DFT results

* orthorhombic Mg$_{6}$NiAu$_{5}$ in #65: r2SCAN distance between the nearest magnesium and gold atoms 2.73 Å, distance between the nearest magnesium and nickel atoms 2.73 Å
* pyrochlore Cd$_{2}$Ru$_{2}$O$_{7}$: r2SCAN V/N 11.8 Å³ per atom
* monoclinic Ag$_{5}$As in #8: r2SCAN average Bader charge of Ag 0.05 e, average Bader charge of As -0.25 e
* monoclinic Ba$_{8}$PdGa$_{2}$ in #12: r2SCAN barium 5d density of states at the Fermi energy per eV per barium atom 0.50, palladium 4d density of states at the Fermi energy per eV per palladium atom 0.068, gallium 4s density of states at the Fermi energy per eV per gallium atom 0.008, gallium 4p density of states at the Fermi energy per eV per gallium atom 0.76
* beta-Mg2P2O7 in C2/m, S on O's site, site 8j at 0.23 0.15 0.22, in the growth that favours it most: r2SCAN with HSE06 band edges (remark: further charges may be stable) E$_{form}$ (E$_{F}$ at midgap) 1.10 eV
* tetragonal Lu$_{2}$MnO$_{2}$Se$_{2}$ in #115: r2SCAN in-plane (ab) electron effective mass 1.3 m₀, m$_{e}$* along c 6.2 m₀
* hexagonal Co$_{6}$RhPt in #187: r2SCAN bare Drude plasma energy 5.60 eV, lowest of the three principal unscreened plasma energies 5.46 eV, plasmonic FOM (−Re ε/Im ε) at 633 nm 0.28, absorptance averaged over the solar spectrum in the opaque limit 31 %, visible light transmission (VLT) through a 10 nm film 11 %, hyperbolic spectral bandwidth Δ(ħω) 0.00 eV
* tetragonal PdTl$_{2}$ in #140: PBEsol V/N 21.7 Å³ per atom [observed: volume = 21.58 Å³/atom (diffraction)]
* anorpiment (arsenic(III) sulfide) in #2, (011) face, S-terminated, with S, As, As and S beneath, from the bulk band edges: r2SCAN+rVV10 surface electron affinity χ 4.10 eV
* orthorhombic SnPbGe$_{4}$ in #44: LDA E$_{f}$ 0.13 eV atom⁻¹
* orthorhombic LaPdPtZn$_{2}$ in #44: r2SCAN ε″ (interband, 3 eV) 13, ε″ (interband, 5 eV) 5.9
* tetragonal CrNi$_{2}$Pd in #123: r2SCAN + spin-orbit coupling μ$_{orb}$ of Ni (spins ∥ c) 0.027 Bohr magnetons, μ$_{orb}$ of Pd (spins ∥ c) 0.008 Bohr magnetons, Ni orbital magnetic moment (spin quantization axis along a) 0.023 Bohr magnetons, Pd orbital magnetic moment (spin quantization axis along a) 0.007 Bohr magnetons
* rhombohedral Na$_{3}$U$_{4}$O$_{12}$ in #148: r2SCAN+U calculated electronic band gap 1.47 eV
* cubic Ba$_{2}$ZrSnO$_{6}$ in #225: r2SCAN Fröhlich polaron constant α of conduction electrons 1.95, conduction-band polaron binding energy 128 meV, electron-polaron mass m$_{pol}$ 0.67 m₀, hole polaron coupling constant (Froehlich alpha) 3.91, hole polaron binding energy 264 meV, hole-polaron mass m$_{pol}$ 5.0 m₀
* monoclinic Ag$_{2}$MnO$_{2}$(PO$_{4}$) in #12: HSE06 minimum electron effective mass m*$_{e}$,min over all directions 0.94 m₀, DOS effective mass m$_{d}$* of the conduction band 3.3 m₀, N$_{C}$ (300 K) 1.5e+20 cm⁻³, effective mass of holes 3.3 m₀, effective mass of holes m$_{h}$ along the lowest-mass direction 1.8 m₀, effective mass of holes m$_{h}$ along the highest-mass direction 12 m₀
* orthorhombic HfFe$_{2}$Al$_{10}$ in #63: r2SCAN average interband contribution to Im(ε) in the 800–2500 nm range 44
* Y$_{5}$Si$_{3}$ in contact with silicon (100), with Li segregation: r2SCAN interfacial energy per unit area (γ$_{int}$) 0.22 J m-2
* rhombohedral TlCd(NO$_{2}$)$_{3}$ in #146: HSE06 calculated electronic band gap 3.85 eV
* orthorhombic HfGa$_{2}$ in #63: r2SCAN (remark: without LO-TO splitting) highest-frequency Γ mode without LO–TO splitting 229 1/cm
* rhombohedral Sc$_{4}$Ir$_{2}$Cu in #166: r2SCAN distance between the nearest scandium and iridium atoms 2.73 Å, distance between the nearest scandium and copper atoms 2.80 Å
* AuInSn in P63mc: PBEsol lowest zone-centre optic mode frequency (negative when imaginary) 33.73 1/cm, phonon-limited basal-plane resistivity at 300 K 17.50 μΩ cm, ρ$_{ph}$(300 K) along c 25.11 μΩ cm, λ 0.814, mean free path l$_{e}$ of conduction electrons at 300 K 5.537 nm
* orthorhombic Ag$_{2}$GeTeS$_{2}$ in #44: r2SCAN+rVV10 and r2SCAN longitudinal piezoelectric e constant maximised over direction 0.40 C m⁻², longitudinal piezoelectric d constant maximised over direction 9.1 pC/N, maximum shear piezoelectric coefficient d 16.0 pC/N, magnitude of the hydrostatic piezoelectric coefficient d$_{h}$ 1.4 pC/N, maximum longitudinal g coefficient 87.8 mV m/N, maximum thickness-mode electromechanical coupling coefficient k_t² 1.9 %
* orthorhombic stannous oxide (SnO) in #31: r2SCAN+rVV10 principal component of the electric field gradient at the tin site -24.8 ×10²¹ V/m², Sn-site field-gradient asymmetry parameter 0.39, principal component of the electric field gradient at the oxygen site -6.42 ×10²¹ V/m², O-site field-gradient asymmetry parameter 0.10, O quadrupolar coupling magnitude 3.97 MHz, highest nuclear quadrupole resonance frequency of oxygen 1.19 MHz
* orthorhombic Mg$_{7}$SiN$_{6}$ in #72, p-type carriers: r2SCAN + spin-orbit coupling peak relaxation-time-normalized power factor at 300 K 5.5 ×10¹⁰ W/(m K² s), peak relaxation-time-normalized power factor at 600 K 13 ×10¹⁰ W/(m K² s), peak relaxation-time-normalized power factor at 900 K 19 ×10¹⁰ W/(m K² s)
* rhombohedral nickel(II) phosphate (Ni$_{3}$(PO$_{4}$)$_{2}$) in #166: r2SCAN+U net magnetic moment μ 0.00 μB per atom
* tetragonal ZrTiNi$_{2}$Si$_{2}$ in #115, with the lattice vectors of ZrTiPt$_{2}$Si$_{2}$: HSE06 bulk modulus 75 GPa
* Tl2U2TiS6 in C2/m: r2SCAN+rVV10 distance between the nearest titanium and sulfur atoms 2.54 Å, distance between the nearest uranium and sulfur atoms 2.72 Å, distance between the nearest thallium and sulfur atoms 3.16 Å
* triclinic Cs$_{2}$Mg(H$_{2}$P$_{2}$O$_{7}$)$_{2}$·2H$_{2}$O in #2, p-type carriers: HSE06 + spin-orbit coupling (remark: The holes are so heavy that they may hop rather than move in bands, which the calculation assumes) peak relaxation-time-normalized power factor at 300 K 1.6 ×10¹⁰ W/(m K² s), peak relaxation-time-normalized power factor at 600 K 1.5 ×10¹⁰ W/(m K² s), peak relaxation-time-normalized power factor at 900 K 1.6 ×10¹⁰ W/(m K² s)
* Mg(HSeO3)2 in P21/c: r2SCAN largest ω$_{LO}$ among the polar modes 3045 1/cm
* monoclinic SrAlNbO$_{5}$ in #15: r2SCAN ν of the strongest IR band 301 1/cm, IR intensity of the most intense mode 1279 km/mol, total integrated IR intensity 10669 km/mol, largest ω$_{LO}$ among the polar modes 865 1/cm
* rhombohedral ytterbium oxychloride (YbOCl) in #166: r2SCAN+rVV10 magnetization 0.21 T [observed: saturation moment per atom = 0.5333 μB (layered trigonal R-3m, single crystal, in a saturating field, along c, 1.8 K, vibrating sample magnetometry)]
* monoclinic HfZrO(131) surface in #14, HfZrO-terminated, with HfZrO beneath: r2SCAN direction-averaged surface stress (tensile positive) 0.9 N/m